{"formula": "Pt2AuGa2", "sg": "P4/mbm", "xc": "r2SCAN meta-GGA", "lattice constant a [Å]": 7.440, "lattice constant c [Å]": 2.838, "density [g/cm³]": 15.36, "mean distance to the nearest neighbour [Å]": 2.610, "shortest distance between two atoms [Å]": 2.552}
{"formula": "TiMoSe2Te2", "sg": "P-6m2", "xc": "rVV10", "lattice constant a [Å]": 3.522, "lattice constant c [Å]": 13.69, "density [g/cm³]": 6.290, "mean distance to the nearest neighbour [Å]": 2.693}
{"formula": "Ba2RuHgN", "sg": "P4/mmm", "xc": "r2SCAN meta-GGA", "lattice constant a [Å]": 5.813, "lattice constant c [Å]": 3.819, "density [g/cm³]": 7.595, "mean distance to the nearest neighbour [Å]": 2.622}
{"formula": "ordered Hf0.75Zr0.25Se0.75Te1.25", "sg": "P3m1", "case": "Bi at the Te position (site 1 of 5), 1 in 20", "xc": "r2SCAN+D3(BJ)", "lattice constant a [Å]": 3.884, "lattice constant c [Å]": 26.41, "mean distance from the doped site to its 3 nearest neighbours [Å]": 3.065, "change in volume per atom [%]": -0.149}
{"formula": "CuH (copper hydride)", "sg": "P63mc", "xc": "HSE06+D3", "lattice constant a [Å]": 2.805, "lattice constant c [Å]": 4.464, "measured": "a = 2.89, c = 4.61 Å (wurtzite, X-ray and neutron diffraction)"}
{"formula": "Ba7Al13", "sg": "P-3m1", "case": "Sr at the Ba position (site 2 of 4), 1 in 14", "xc": "DFT (PBEsol)", "lattice constant a [Å]": 5.942, "lattice constant c [Å]": 16.95, "mean distance from the doped site to its 16 nearest neighbours [Å]": 3.500, "change in volume per atom [%]": -0.565}
{"formula": "Cu8Al", "sg": "I4/mmm", "xc": "r2SCAN meta-GGA", "lattice constant a [Å]": 7.642, "lattice constant c [Å]": 3.613, "density [g/cm³]": 8.426, "mean distance to the nearest neighbour [Å]": 2.534}
{"formula": "BaLaRu2Ge2", "sg": "P4mm", "case": "Ag at the Ru position, 1 in 8", "xc": "r2SCAN meta-GGA", "lattice constant a [Å]": 4.318, "lattice constant c [Å]": 8.014, "mean distance from the doped site to its 4 nearest neighbours [Å]": 2.647, "change in volume per atom [%]": 0.168}
{"formula": "AgNi2VS4", "sg": "P-42m", "xc": "r2SCAN meta-GGA", "lattice constant a [Å]": 5.333, "lattice constant c [Å]": 5.802, "density [g/cm³]": 4.070, "mean distance to the nearest neighbour [Å]": 2.253}
{"formula": "argyrodite Li6PO5Br", "xc": "DFT (PBEsol)", "lattice constant a [Å]": 8.272, "density [g/cm³]": 2.728, "mean distance to the nearest neighbour [Å]": 1.860, "measured": "a = 8.297 Å (X-ray diffraction)"}
{"formula": "KMn2F7", "sg": "Cmmm", "xc": "r2SCAN meta-GGA", "lattice constant a [Å]": 6.107}
{"formula": "MnNi2CuN", "sg": "P4/mmm", "xc": "r2SCAN meta-GGA", "remark": "not the ground state", "lattice constant a [Å]": 3.738, "lattice constant c [Å]": 3.862, "density [g/cm³]": 7.690, "mean distance to the nearest neighbour [Å]": 2.036, "mean distance from Mn to its 2 nearest neighbours [Å]": 1.931}
{"formula": "B2 cobalt monosilicide", "xc": "r2SCAN meta-GGA", "lattice constant a [Å]": 2.763, "density [g/cm³]": 6.853, "mean distance to the nearest neighbour [Å]": 2.393, "measured": "CoSi (P213): density = 6.56 g/cm³ (300 K)"}
{"formula": "In6S7 (hexaindium heptasulfide)", "sg": "P21/m", "xc": "HSEsol", "lattice constant a [Å]": 9.047, "lattice constant b [Å]": 3.864, "lattice constant c [Å]": 17.132, "cell angle β [degrees]": 101.85, "measured": "a = 9.088 Å (on the paper's own axes)"}
{"formula": "C2H7N3O2", "sg": "P-1", "case": "-1.2% biaxial strain in the (010) plane", "xc": "HSE06+D3", "lattice constant a [Å]": 4.213, "lattice constant b [Å]": 6.315, "lattice constant c [Å]": 8.387, "density [g/cm³]": 1.628, "mean distance to the nearest neighbour [Å]": 1.125, "shortest distance from C to its first shell of neighbours [Å]": 1.088, "measured": "C2H7N3O2 (P-1): a = 4.345, b = 6.295, c = 8.543 Å (single crystal, 293 K, single-crystal X-ray diffraction, on the paper's own axes)"}
{"formula": "Y3GaSe2", "sg": "Immm", "xc": "r2SCAN meta-GGA", "lattice constant a [Å]": 4.014, "lattice constant b [Å]": 5.820, "lattice constant c [Å]": 12.66, "density [g/cm³]": 5.550, "mean distance to the nearest neighbour [Å]": 2.897, "shortest distance from Se to its first shell of neighbours [Å]": 2.911}